Computed values

GaTiBr6 [R-3, No. 148] by DFT-r2SCAN → cell volume per atom 26.9 A^3/atom
V6ZrHfGe4 [Amm2, No. 38], biaxially strained by +2.4% in the (001) plane by DFT-PBEsol → cell volume per atom 15.5 A^3/atom
Nb5Ag [P4/mmm] by DFT (LDA) → cell volume per atom 17.1 A^3/atom
K2SrPa2O7 [I4/mmm] by DFT-r2SCAN → cell volume per atom 17.8 A^3/atom
C2As2O6S2 [C2/c, No. 15], under 6 GPa pressure by r²SCAN+D3(BJ) → cell volume per atom 13.0 A^3/atom
Cu3NbPo4 [P-43m, No. 215] by r²SCAN+rVV10 → cell volume per atom 27.5 A^3/atom
Hf4ZnInN2 [P-6m2] by TM → cell volume per atom 15.9 A^3/atom
AgCs5I4 [I4/mmm, No. 139] by PET-MAD-S 1.6 (machine-learned potential) → cell volume per atom 57.9 A^3/atom
KSeO2F [P21/m, No. 11] by DFT-r2SCAN → cell volume per atom 18.3 A^3/atom
Tc2BiKO6 [Pmn21, No. 31] by r²SCAN+rVV10 → cell volume per atom 12.3 A^3/atom
CdP2 [Pna21], +1.2% biaxial strain in the (001) plane by DFT-HSE06 → cell volume per atom 23.8 A^3/atom [experiment: unstrained CdP2 (Pna21): volume = 23.07 Å³/atom (diffraction)]
WSiO4 [I41md] by DFT-r2SCAN → cell volume per atom 9.4 A^3/atom
U4B3C5 [Pmm2, No. 25] by DFT-PBEsol → cell volume per atom 11.3 A^3/atom
SnZn2SiN4 [I-4, No. 82] by DFT-r2SCAN → cell volume per atom 11.8 A^3/atom
CrY2N [R-3m, No. 166] by HSE12s → cell volume per atom 21.0 A^3/atom
Zr2PdSb3 [P-4m2], +3% biaxial strain in the (001) plane by DFT-HSE06 → cell volume per atom 22.9 A^3/atom
HgTlCsS2 [P2/c, No. 13] by r²SCAN+rVV10 → cell volume per atom 31.6 A^3/atom
ScAsF8 [Pnma, No. 62] by r²SCAN+rVV10 → cell volume per atom 14.4 A^3/atom
AuRu2Hf3 [P4/mmm, No. 123] by DFT-r2SCAN → cell volume per atom 17.8 A^3/atom
Al2GaLi3As2Te2Br2 [P-4m2, No. 115] by r²SCAN+rVV10 → cell volume per atom 25.3 A^3/atom
Y2O2Te [I4/mmm, No. 139] by DFT-r2SCAN → cell volume per atom 19.2 A^3/atom
Ni8Bi8O23 [Pmn21, No. 31] by DFT-r2SCAN → cell volume per atom 12.6 A^3/atom
α-Sm [R-3m] by DFT-PBEsol → cell volume per atom 31.8 A^3/atom [experiment: volume = 33.12 Å³/atom (diffraction)]
ZrTi2NiPd3As4 [Pm] by DFT-r2SCAN → cell volume per atom 16.6 A^3/atom
MnYLa2S5 [Cmc21, No. 36] by DFT-r2SCAN → cell volume per atom 22.7 A^3/atom
MnMoNbTi [F-43m, No. 216] by DFT-r2SCAN → cell volume per atom 15.7 A^3/atom
KCO2H [Cmcm, No. 63] by DFT-r2SCAN → cell volume per atom 13.7 A^3/atom
AuRbC2 [P4/mmm, No. 123] by DFT-HSE06 → cell volume per atom 27.0 A^3/atom
BiBa4TeSBr [I-4m2, No. 119] by MACE-MPA-0 (machine-learned potential) → cell volume per atom 41.2 A^3/atom
Ge12Si12O47Se [P1, No. 1] by DFT-r2SCAN → cell volume per atom 13.4 A^3/atom
SnFe2Sr3O9 [P-3m1, No. 164] by DFT-r2SCAN → cell volume per atom 12.0 A^3/atom
MoHfCN [P31m, No. 157] by DFT-r2SCAN → cell volume per atom 11.9 A^3/atom